Simulation summary

Compound	Case	Theory	Hole eff. mass (directional harmonic avg.) [m₀]	Hill shear modulus [GPa]	E_VRH [GPa]	Elastic stiffness constant C11 [GPa]	Elastic stiffness constant C12 [GPa]	expt.
c-boron nitride	at 4 GPa	DFT-PBEsol	0.517	395.3	892.2	810.7	194.9	BN (cubic (c-BN), F-43m) at ambient pressure: C11 = 820 GPa; BN (cubic, F-43m) at ambient pressure: Young's modulus = 860 GPa, C12 = 190 GPa (298 K); BN (zincblende, F-43m) at ambient pressure: shear modulus = 399 GPa (single crystal, Brillouin scattering)